Ca's first ionisation energy is 6.11 eV. Pd has a first ionisation energy of 8.34 eV.